Simulation summary

crystal, symmetry, system, method, result, experimental value
C6H8N2O2, P21/c, at a pressure of 1 GPa, HSE12s, calculated smallest direct gap 3.307 eV, -
copper bismuth tungsten oxide CuBiW2O8, P1, at a pressure of 5 GPa, TASK, calculated smallest direct gap 1.221 eV, "CuBiW2O8 (P1) at ambient pressure: smallest direct gap = 1.95 eV (powder, optical absorption)"
potassium thallium indium bromide K2Tl3InBr6, C2, "(001) plane strained biaxially by +1.5%, remaining dimensions unchanged", HSE06 hybrid DFT, calculated smallest direct gap 3.374 eV, -
F2HLi3, Immm, -, DFT (PBEsol), calculated smallest direct gap 5.801 eV, -
magnesium cadmium zinc sulfide MgCd3Zn6S10, Pm, -, HSE06 hybrid DFT, calculated smallest direct gap 2.710 eV, -
SeSn2Te, Cm, +1% strain applied along the [100] axis, B3LYP, calculated smallest direct gap 1.595 eV, -
CaPb2SnTe4, P4/mmm, +2.4% biaxial strain in the (001) plane, DFT-LDA, calculated smallest direct gap 0.781 eV, -
CdMgSSe, R3m, -, HSE06 hybrid DFT, calculated smallest direct gap 2.193 eV; hole mass (harmonic mean over directions) 0.471 m_e, -
magnesium silver gallium telluride MgAgGaTe3, Cm, -, rSCAN, calculated smallest direct gap 0.577 eV, -
Mg3VO4, P2/c, -, evGW0@r2SCAN, calculated smallest direct gap 3.412 eV, -
Mg3SeSnTe3, Pmm2, -, r2SCAN meta-GGA, calculated smallest direct gap 1.544 eV, -
In3Al2P3Sb2, Imm2, +0.5% uniaxial strain along [100], GW (G0W0@HSE06), calculated smallest direct gap 1.314 eV, -